Computed values

[rigid-ion Morse (force field)] α-LiAlO2 [R-3m]: volume = 8 Å3/atom; vs measured: LiAlO2 (P41212): volume = 10.43 Å³/atom (345 K, diffraction)
[HSE06] Na3 S3 Se1 V1 [#36]: calculated smallest direct gap = 1.69 eV
[PET-OMAD-S+D3(BJ) (machine-learned potential)] Ga1 In1 Se1 Te1 [#156], 2D slab, 2-layer slab: cleavage energy = 0.4 J m⁻²
[r2SCAN] α-NaFeO2-type potassium bismuth sulfide: calculated smallest direct gap = 2.10 eV; vs measured: KBiS2 (alloy, Fm-3m): band gap = 1.23 eV (diffuse reflectance)
[r2SCAN, of the electrons alone, at long wavelengths] B1 Ba1 Nd1 O4 [#189]: refractive index n = 1.870, birefringence magnitude = 0.040
[r2SCANh] lead tetrafluoride [#139]: net magnetization = 0.0 μB per atom
[MACE-MPA-0 (machine-learned potential)] TaNbP2 [P4/mmm]: volume = 15 Å3/atom
[SCC-DFTB (tight binding)] Si [Ia-3], at 3 GPa: frequency of the lowest Γ-point optical mode (negative values denote imaginary frequencies) = 167.1 cm-1
[MACE-MPA-0 (machine-learned potential)] ordered Ge0.5Si0.5O2 [#173], in the SnSiO4 lattice: frequency of the lowest Γ-point optical mode (negative values denote imaginary frequencies) = 59.59 cm-1
[r2SCAN+rVV10] Cl2 F1 Tl1 V1 [#63]: net magnetization = 0.0 μB per atom
[r2SCAN] cesium chromium trichloride [#140]: ρ = 3.74 g/cc, energy of cohesion = 3.42 eV/atom, N(EF) = 0.121 per eV per atom
[HSE03] GaAl2P2As [P3m1]: calculated minimum direct energy gap = 2.178 eV